With r2SCAN+rVV10, we obtain for Ce6PaS12 in R-3 a 5d orbital population per Ce atom (occupied states) of 1.8, a 4f orbital population per Ce atom (occupied states) of 1.1, a 6d orbital population per Pa atom (occupied states) of 2.7, a 5f orbital population per Pa atom (occupied states) of 1.6 and an E_F-referenced center of mass of the occupied Pa 5f partial DOS of -2.34 eV. With optPBE-vdW, we obtain for C10HgMn2O10 in P-1 (4.5 GPa) a volume of 13.1 Å³/atom. When C10HgMn2O10 (P-1) at ambient pressure is measured, the volume is 16.19 Å³/atom (diffraction). Calculations on DyNiB4 in I4/mmm with DFT (r2SCAN) yield a 5d orbital population per Dy atom (occupied states) of 2.0, an E_F-referenced center of mass of the occupied Dy 5d partial DOS of -4.11 eV, a 3d orbital population per Ni atom (occupied states) of 8.7, an E_F-referenced center of mass of the occupied Ni 3d partial DOS of -2.79 eV, a 2p orbital population per B atom (occupied states) of 2.5 and an E_F-referenced center of mass of the occupied B 2p partial DOS of -4.97 eV. With r2SCAN+rVV10 with HSE06 band edges, we obtain for Pm-3m TbHg(100) on R-3m AgScO2(01-12) (remark: this method failed a lab check: a barrier's change between two metals on one substrate; 4f levels left out) a Schottky barrier to the conduction band of 1.19 eV and a Schottky barrier to the valence band of 2.34 eV.